Simulation summary

We ran PBE on joegoldsteinite (Cr2MnS4) and found that its spin magnetic moment μS on the manganese atom is 3.86 μB and its spin magnetic moment μS on the chromium atom is 2.54 μB. In experiments on it, the ordered moment is 4.7 μB (powder, for Mn, 4.2 K, neutron diffraction) and the ordered moment is 3 μB (for Cr, at 4.2 K, by neutron diffraction). When Ga4Mn in Im-3m, No. 229 is calculated with r2SCAN, the spin magnetic moment μS on the manganese atom is 1.90 μB. When it is measured, the ordered moment is 0.8 μB (cubic PtHg4 type, for Mn, 1.5 K, neutron powder diffraction).